DFT results

cuprous cyanide [No. 183] / optB88-vdW (remark: doubtful: it relaxed to a cell whose proportions differ from the given one's by over 8%) / volume 15.6 Å³/atom
monoclinic tungstic oxide [No. 14] / optB86b-vdW / volume 13.1 Å³/atom; vs experiment: volume = 13.24 Å³/atom (diffraction)
NiCo₂V [No. 166] / PBEsol / volume 10.6 Å³/atom
Mn₂Nb [No. 194] / HSEsol / volume 15.7 Å³/atom
Zr18Mo8B3 [C2/m] / PBEsol / volume 18.7 Å³/atom
WHfSi₂C₄ [No. 156], ordered P3m1 structure with 20% unlike-atom pairs / PET-OMAD-S (machine-learned potential) / volume 12.2 Å³/atom
InMg₂LiS₄ [No. 10] / r2SCAN / volume 18.1 Å³/atom
Si₇C [No. 115], external pressure of 15 GPa / SevenNet-l3i5 (machine-learned potential) (remark: doubtful: it relaxed to a cell whose proportions differ from the given one's by over 8%) / volume 15.5 Å³/atom
Ir₂RhCoLa₈ [No. 10] / r2SCAN / volume 32.9 Å³/atom
La₂Sb [No. 139], +3.6% biaxial strain parallel to (001) / PBEsol / volume 32.9 Å³/atom; vs experiment: unstrained La2Sb (I4/mmm): volume = 32.32 Å³/atom (diffraction)
PtLiRbF₆ [No. 149] / PBEsol / volume 16.6 Å³/atom
Al₂MnSi [No. 194] / r2SCAN / volume 13.7 Å³/atom